First-principles data

Q: What does MACE-MPA-0 (machine-learned potential) give for hexagonal FeInO3 [P63/mmc, no. 194] (pressure: 3 GPa) (remark: not the ground state)?
A: The volume is 12 Å³/atom.
Experimentally, FeInO3 (P63/mmc) at ambient pressure has a volume of 11.67 Å³/atom (296 K, diffraction).

Q: What does r²SCAN give for MoCo2B4 [Immm]?
A: The electron-phonon coupling constant λ is 0.181 and the electrons' mean free path at 300 K is 14.65 nm.

Task: estimate the LDA+U result for Ti4GaC2Se [P-6m2].
Answer: calculated band gap 0.0 eV

Q: What does r2SCAN+rVV10 give for the tetragonal AlInAs2(100) [zincblende (110)]/orthorhombic strontium metavanadate (001) interface?
A: The work of separation is 0.582 J/m², the shortest distance across is 1.78 Å and the interface dipole is 0.750 eV.

Task: estimate the r²SCAN result for NiLaSb2 [P4/nmm, no. 129].
Answer: states at the Fermi level per eV per atom of its element (La 5d) 0.58, states at the Fermi level per eV per atom of its element (La 4f) 0.12, states at the Fermi level per eV per atom of its element (Ni 3d) 0.98, states at the Fermi level per eV per atom of its element (Sb 5s) 0.027 and states at the Fermi level per eV per atom of its element (Sb 5p) 0.42

Q: What does DFT-LDA give for PbO2 [I41/amd] (remark: without LO-TO splitting)?
A: The highest zone-center phonon frequency is 655 cm-1.
Experimentally, PbO2 (P42/mnm) has a highest zone-centre phonon of 653 cm⁻¹ (Raman).

Task: estimate the r2SCAN+rVV10 result for Th3NaRb3S8 [R-3m, no. 166].
Answer: energy above hull 73 meV/atom, cohesive energy 5.11 eV/atom, density 4.45 g/cm³ and formation energy with spin-orbit coupling -1.956 eV/atom

Q: What does r²SCAN give for AuRhNbTi [P4mm, no. 99]?
A: The reflectance (450 nm) is 53 %, the reflectance (550 nm) is 58 %, the reflectance (633 nm) is 61 % and the reflectance (650 nm) is 61 %.

Task: estimate the r²SCAN result for Al2Zn3Ag8 [C2/m, no. 12].
Answer: unscreened plasma energy of free electrons 5.36 eV, least unscreened plasma energy over polarisations 5.02 eV, lowest plasmon 7.56 eV, plasmonic quality −ε1/ε2 at 633 nm 0.92, sunlight absorbed by an opaque piece 26 % and daylight through a 10 nm film 26 %

Q: What does BLYP give for CoSc2As [Amm2, no. 38]?
A: The calculated band gap is 0.0 eV.

Task: estimate the HSE result for NpSc3Na4Se8 [R-3m, no. 166].
Answer: calculated band gap 1.7 eV

Q: What does r2SCAN + spin-orbit coupling give for electrons in CaBe2As2 [P-3m1] (remark: The undoped crystal's own electrons and holes change the coefficient by 10 μV/K or more up to 10¹⁸ per cm³ at 900 K, and the second set's often at heavier doping and lower temperature too. Those values hang on the gap, and on giving electrons and holes the same relaxation time. r2SCAN usually makes a gap too narrow. HSE06 gives these bands a gap of 1.14 eV)?
A: The Seebeck coefficient at 600 K (doping 1e+18 per cm³) is -677 μV/K, the Seebeck coefficient at 600 K (doping 1e+19 per cm³) is -480 μV/K, the Seebeck coefficient at 600 K (doping 1e+20 per cm³) is -283 μV/K and the Seebeck coefficient at 600 K (doping 1e+21 per cm³) is -99 μV/K.

Task: estimate the r²SCAN result for MoSeI [F-43m, no. 216].
Answer: mean electron effective mass 0.79 m_e

Task: estimate the RPA@r2SCAN result for ordered Mo0.5W0.5Si2 [P4/nmm, no. 129].
Answer: formation energy -0.4 eV/atom

Task: estimate the r2SCAN+rVV10 shifted to the HSE06 gap result for Ru2MgO8 [P1, no. 1].
Answer: calculated onset above band gap 0.04 eV, onset of direct absorption at 10 per μm 0.65 eV, direct absorption at 589 nm 0.00 per μm and efficiency of an ideal solar cell 0.5 μm thick by direct absorption 8.5 %

Task: estimate the r²SCAN result for Si27As4 [I-43m, no. 217].
Answer: volume 21 Å³/atom

Task: estimate the r²SCAN result for TaNdO4 [I-4, no. 82] (remark: 4f levels left out).
Answer: calculated band gap 4.8 eV

Q: What does r2SCAN+rVV10 give for CoW2MgP4 [P3m1, no. 156]?
A: The density is 8.22 g/cm³, the energy above competing phases is 79 meV/atom, the cohesive energy is 5.20 eV/atom and the states at Fermi level is 0.31 per eV per atom.

Task: estimate the GGA-PBEsol result for Ga_Al in Al4Zn3Ba [P4/mmm, no. 123] (1/16 substitution).
Answer: density of states within about 0.4 eV of the Fermi level 0.348 states/eV per atom

Task: estimate the r²SCAN result for PdY3Ge3 [C2/m, no. 12].
Answer: calculated band gap 0.0 eV

Task: estimate the r2SCAN+rVV10 result for Np2CaRb3S6 [C2/m, no. 12].
Answer: energy above hull 0.0 meV/atom, cohesive energy 4.69 eV/atom, density 4.76 g/cm³ and formation energy with spin-orbit coupling -1.919 eV/atom

Q: What does HSE give for TlYSSe [P-6m2, no. 187] (uniaxial [0001] strain of -3.6%, laterally clamped) (remark: without LO-TO splitting)?
A: The highest zone-center phonon frequency is 289 cm-1.

Q: What does r2SCAN+rVV10 give for amorphous In19Se81 (remark: a learned potential made the glass)?
A: The harmonic heat capacity (100 K) is 0.216 J/(g K), the harmonic heat capacity (150 K) is 0.250 J/(g K), the harmonic heat capacity (200 K) is 0.266 J/(g K), the harmonic heat capacity (250 K) is 0.274 J/(g K), the harmonic heat capacity (300 K) is 0.279 J/(g K) and the harmonic heat capacity (400 K) is 0.284 J/(g K).

Q: What does r²SCAN give for Pt2MnLa [R-3m, no. 166]?
A: The reflectance (450 nm) is 50 %, the reflectance (550 nm) is 50 %, the reflectance (633 nm) is 51 % and the reflectance (650 nm) is 52 %.

Task: estimate the r²SCAN result for AlNb2Sc [P4/mmm, no. 123].
Answer: nearest neighbours (Nb–Nb) 2.84 Å and nearest neighbours (Sc–Al) 2.84 Å

Task: estimate the HSE result for the (S_P–Be_In) defect complex in zinc-blende InP.
Answer: net spin moment (charge 0) 0 μB

Q: What does r²SCAN give for a (10-11)-oriented Ni5Y surface [P6/mmm, no. 191]?
A: The surface energy is 2.2 J/m2.

Task: estimate the r2SCAN shifted to the HSE06 gap result for TaSrF6 [R-3m, no. 166].
Answer: calculated onset above band gap 0.08 eV, onset of direct absorption at 10 per μm 8.89 eV, direct absorption at 589 nm 0.00 per μm and efficiency of an ideal solar cell 0.5 μm thick by direct absorption 4.5 %

Task: estimate the r²SCAN result for GaCo14Fe [Cmmm, no. 65].
Answer: density 8.84 g/cm³, cohesive energy 4.65 eV/atom and states at Fermi level 0.77 per eV per atom

Task: estimate the rev-vdW-DF2 result for monoclinic GeAs.
Answer: density 5.17 g/cm³ and energy above competing phases -9 meV/atom
Experiment gives GeAs (C2/m) a density of 5.37 g/cm³ (SiAs type, directly measured density).

Q: What does GGA-PBEsol give for Ni2Pt3Fe4 [C2/m, no. 12]?
A: The net magnetic moment is 1.5 μB/atom.

Q: What does r²SCAN give for PdLa2Si3 [Pmm2, no. 25] (+3% biaxial strain parallel to (001))?
A: The density of states within about 0.2 eV of the Fermi level is 0.402 states/eV per atom, the energy relative to the unstrained cell is 19.90 meV/atom and the mean in-plane stress, positive in tension is 4.560 GPa.